HSE run on Rb2KVI6 in R-3 finished: calculated least direct gap = 1.99 eV, calculated band gap with spin-orbit coupling = 1.76 eV
HSE run on Li4NI in Pbcm finished: calculated least direct gap = 2.81 eV, calculated band gap with spin-orbit coupling = 2.81 eV, calculated least direct gap with spin-orbit coupling = 2.81 eV
HSE run on CsS3Br2 in P-1 finished: calculated least direct gap = 2.88 eV
HSE run on CdAl2SiP4 in I-4 finished: calculated least direct gap = 2.07 eV, calculated band gap with spin-orbit coupling = 2.05 eV
HSE run on LiPtF5 in C2/c finished: calculated least direct gap = 2.68 eV, calculated band gap with spin-orbit coupling = 2.73 eV, calculated least direct gap with spin-orbit coupling = 2.73 eV
HSE run on Ba2MgC6O6N6 in R-3 finished: calculated least direct gap = 5.69 eV
r²SCAN run on barium strontium germanide BaSrGe in P4/nmm finished: calculated least direct gap = 0.10 eV
r²SCAN run on Na2GaBSe4 in I-4 finished: calculated least direct gap = 2.72 eV
HSE run on K2SnI2Br2 in C2/m finished: calculated least direct gap = 2.94 eV, calculated band gap with spin-orbit coupling = 2.68 eV, calculated least direct gap with spin-orbit coupling = 2.82 eV
HSE run on zinc ruthenium telluride Zn3Ru8Te19 in Cmc21 finished: calculated least direct gap = 0.72 eV
HSEsol run on Cu3TaTe3S in R3m finished: calculated least direct gap = 2.48 eV, calculated band gap with spin-orbit coupling = 1.62 eV, density = 6.63 g/cm³, energy above competing phases = 15 meV/atom
r2SCAN+rVV10 run on lanthanum diarsenide in P21/c finished: calculated least direct gap = 0.94 eV
HSE run on lead iron chloride PbFeCl5 in C2/c finished: calculated least direct gap = 1.96 eV, calculated band gap with spin-orbit coupling = 1.89 eV
HSE run on CrVAsO6 in P42nm finished: calculated least direct gap = 2.55 eV
HSE run on C4H14Li2O12P4 in C2/c finished: calculated least direct gap = 7.52 eV, calculated band gap with spin-orbit coupling = 7.52 eV
HSE run on tantalum telluride Ta2Te9 in P-1 finished: calculated least direct gap = 0.92 eV
HSE run on silicon ditelluride in P21/c finished: calculated least direct gap = 1.60 eV
HSE run on RbHg2ScF8 in P-1 finished: calculated least direct gap = 4.65 eV, calculated band gap with spin-orbit coupling = 4.29 eV, calculated least direct gap with spin-orbit coupling = 4.55 eV
HSE run on CrCl2 in P21/c finished: calculated least direct gap = 3.63 eV
HSE run on barium terbium oxide BaTb2O4 in C2/m (remark: 4f levels left out) finished: calculated least direct gap = 4.61 eV
HSE run on 6H-TlNiF3 finished: calculated least direct gap = 5.09 eV, calculated band gap with spin-orbit coupling = 5.02 eV
HSE run on Mg2CdZn2Te5 in C2 finished: calculated least direct gap = 2.53 eV
r²SCAN run on CsGe3TaO9 in P-6c2 finished: calculated least direct gap = 4.40 eV, calculated band gap with spin-orbit coupling = 4.30 eV
HSE run on cerium neptunium sulfide Ce2Np2S7 in Imm2 finished: calculated least direct gap = 1.05 eV
HSE run on silver bismuth sulfide Ag3BiS3 in R3c finished: calculated least direct gap = 2.19 eV, calculated band gap with spin-orbit coupling = 1.28 eV, calculated least direct gap with spin-orbit coupling = 1.69 eV
HSE run on AcTaO4 in P21/c finished: calculated least direct gap = 5.78 eV
HSE run on potassium silver magnesium fluoride KAgMgF4 in I4mm finished: calculated least direct gap = 5.21 eV, calculated band gap with spin-orbit coupling = 4.57 eV
r²SCAN run on Sr2Mg(BO3)2 in R-3m finished: calculated least direct gap = 5.19 eV [measured: Sr2Mg(BO3)2 (C2/m): optical gap = 7.21 eV (single crystal, UV cut-off edge in transmission)]
HSE run on lithium plutonium oxide Li5PuO6 in C2/m finished: calculated least direct gap = 3.26 eV
HSE run on C24H22Cl2CoN6O2 in P-1 finished: calculated least direct gap = 3.82 eV
HSE run on calcium technetium fluoride CaTcF6 in R-3 finished: calculated least direct gap = 4.54 eV
HSE run on ZnMoF6 in R-3 finished: calculated least direct gap = 2.34 eV